First-principles data

T′-Nd2CuO4 (space group I4/mmm) by r²SCANh (remark: 4f levels left out) → theoretical E$_g$ 1.66 eV
W8NbMo (space group P-1), -4.5% biaxial strain in the (001) plane, other dimensions held by DFT-LDA → theoretical E$_g$ 0.00 eV
Cd$_3$SnAt$_8$ (space group Pm, No. 6) by r²SCAN+rVV10 → theoretical E$_g$ 1.22 eV
Ba$_3$Cr$_2$O$_8$ (space group R$\bar{3}$m, No. 166) by revPBE → theoretical E$_g$ 0.00 eV
wurtzite AlP (space group P63mc), -1.6% biaxial strain in the (0001) plane by r²SCAN50 (remark: doubtful: the k-points may have missed a band edge, or a crossing of bands) → theoretical E$_g$ 4.93 eV; vs measured: unstrained AlP (zinc blende, F-43m): band gap = 2.43 eV (298 K)
Sn$_6$SiO$_8$ (space group F$\bar{4}$3m, No. 216) by HSE06 hybrid DFT → theoretical E$_g$ 2.20 eV
Na$_8$SnSi$_6$O$_{18}$ (space group R$\bar{3}$m, No. 166) by r2SCAN meta-GGA → theoretical E$_g$ 4.87 eV
D019 Mn$_3$Ga (space group P6$_3$/mmc, No. 194) by r2SCAN meta-GGA → theoretical E$_g$ 0.00 eV; vs measured: Mn3Ga (tetragonal DO22, I4/mmm): band gap = 0 eV (a metal, no gap)
Rb$_2$FeSe$_2$ (space group Ibam, No. 72) by HSE06 hybrid DFT → theoretical E$_g$ 2.85 eV
ordered BaTe$_{0.6}$S$_{0.2}$Se$_{0.2}$ (space group Cm, No. 8), +1.8% shear strain between [001] and [010] by r2SCAN meta-GGA → theoretical E$_g$ 1.98 eV
CaIrFeP2 (space group I-4m2) by PBEsol+DMFT → theoretical E$_g$ 0.00 eV
NaMgN (space group Pnma) by HSE06 hybrid DFT → theoretical E$_g$ 1.93 eV
ZnBeTe$_2$ (space group Pmn2$_1$, No. 31) by GW (G0W0@r²SCAN) → theoretical E$_g$ 2.97 eV
GdIn4 (space group P21/m) by HSE06 hybrid DFT → theoretical E$_g$ 0.00 eV
Ga2CrO5 (space group P2/m) by r²SCAN+U+rVV10 → theoretical E$_g$ 0.00 eV
Nb$_2$VO$_4$ (space group Pbcn, No. 60) by r²SCAN+U → theoretical E$_g$ 1.56 eV
EuNi$_2$P$_4$ (space group Fddd, No. 70) by r2SCAN meta-GGA → theoretical E$_g$ 0.00 eV; vs measured: band gap = 0 eV (metallic, no gap)
FeCo$_5$Al$_3$Si$_3$ (space group Imm2, No. 44) by AM05+SOC → theoretical E$_g$ 0.00 eV
InGa$_5$NP$_4$As (space group R3, No. 146) by HSE06 hybrid DFT → theoretical E$_g$ 0.99 eV
CoTaTe2 (space group P21/c) by r²SCAN+rVV10 → theoretical E$_g$ 0.00 eV
VBiO$_5$ (space group C2/c, No. 15), +1.5% biaxial strain in the (001) plane, other dimensions held by AM05+U → theoretical E$_g$ 1.00 eV
VNCl$_4$ (space group P$\bar{1}$, No. 2) by HSE06 hybrid DFT → theoretical E$_g$ 2.62 eV
Ca$_8$Mn$_{15}$SnSb$_{16}$ (space group Cm, No. 8) by HSE06 hybrid DFT → theoretical E$_g$ 0.44 eV
Nb$_2$Sn$_3$S$_3$Se$_7$ (space group P3m1, No. 156) by HSE06 hybrid DFT → theoretical E$_g$ 0.00 eV
MgNiO$_3$ (space group Pnma, No. 62) by HSE06 hybrid DFT → theoretical E$_g$ 1.11 eV
SrSn(AsO$_4$)$_2$ (space group P$\bar{3}$, No. 147) by HSE06 hybrid DFT → theoretical E$_g$ 4.58 eV
Li$_2$SrP$_2$O$_7$ (space group R32, No. 155) by HSE06 hybrid DFT → theoretical E$_g$ 6.82 eV
PbZnTe$_2$ (space group R3m, No. 160), -1% biaxial strain in the (0001) plane by DD-r²SCANH → theoretical E$_g$ 1.39 eV
MgCuAs2 (space group Fmmm) by r2SCAN meta-GGA → theoretical E$_g$ 0.00 eV
RuPt2Au (space group R-3m), (11-20) surface, 8.3 Å film by SOGGA → theoretical E$_g$ 0.00 eV
TlP$_3$O$_9$ (space group Cc, No. 9) by HSE06 hybrid DFT → theoretical E$_g$ 4.80 eV
CsCdP (space group P$\bar{6}$m2, No. 187) by HSE06 hybrid DFT → theoretical E$_g$ 0.92 eV